Computed values

PET-MAD-S 1.6 (machine-learned potential) predicts that BaPd2Sn2 (P4/nmm) (remark: without LO-TO splitting) has a highest Γ-point phonon frequency of 164 cm⁻¹.
r²SCAN predicts that Ca2YCu (P4mm) has a ρ × λ (worst axis) of 26.4 ×10⁻¹⁶ Ω m² and a spin polarization of the current of 6 %.
PBEsol + spin-orbit coupling gives BaSr2Al2Sn2 (Immm) a highest phonon energy ħω_max of 45 meV.
r²SCAN predicts that Nb3Ge (P42/n) has a free-carrier plasma frequency of 1.87 eV, a Fermi velocity vF (rms) of 2.05 ×10⁵ m/s, a resistivity–mean free path product (ρλ) of 30.9 ×10⁻¹⁶ Ω m², a min. plasma freq. of 1.81 eV, a Drude plasma energy (maximum over directions) of 2.00 eV and a ρ × λ (best axis) of 28.0 ×10⁻¹⁶ Ω m². In experiments on Nb3Ge (Pm-3n), the plasma energy is 4 eV (film, far-infrared transmission).
PBEsol+DMFT predicts that Co2CrS4 (P-42m) has a largest local d moment surviving at long times in the paramagnet of 0.776 μ_B, a largest instantaneous d-shell moment m_inst of 1.925 μ_B and a quasiparticle mass enhancement of 1.867.
r²SCAN predicts that tetragonal LaNbO4(112) (terminated by O over 2 O, from the bulk band edges) has a VBM depth below vacuum of 7.4 eV.
r²SCAN predicts that Ca2AgZn3 (Cm) has an average Bader volume per Ca atom of 14.8 Å³, an average Bader volume per Ag atom of 28.0 Å³ and an average Bader volume per Zn atom of 23.2 Å³.
r²SCAN gives AgGaO2 (Pna21) an E_nonpolar − E_polar of 102 meV per atom.
r²SCAN gives Zr6N6TeS2 (P-31m) an elastic constant C33 of 257.7 GPa, an elastic constant C44 of 92.64 GPa, a Poisson's ratio (Hill) of 0.281, a vL (polycrystal) of 6.693 km s⁻¹, a polycrystalline transverse sound velocity of 3.693 km s⁻¹ and a θD from elastic constants of 492.5 K.
Boltzmann equation in r2SCAN predicts that HfGeO4 (I41/a) has a relative coherence contribution to the lattice thermal conductivity at 300 K (BTE, r2SCAN) of 2.99 %, an anisotropy factor κ_lat(max)/κ_lat(min) at T = 300 K from the BTE with the r2SCAN meta-GGA of 1.42, a smallest principal value of the lattice thermal conductivity tensor at 300 K calculated with the r²SCAN functional of 9.70 W m⁻¹ K⁻¹, a r2SCAN Boltzmann-equation mean phonon linewidth relative to frequency at 300 K of 1.08 % and a BTE-calculated mean phonon thermal conductivity κph at 300 K using the r²SCAN functional of 12.46 W m⁻¹ K⁻¹.
HSE predicts that HfNb3S6 (P6322) has a calculated band-gap energy of 0.0 eV.
r²SCAN predicts that IrGa2O6 (Pnnm) (under uniaxial strain of -2% in the [100] direction) has a first-shell Ir bond distance (max.) of 1.958 Å and an average Poisson strain of 0.420 %.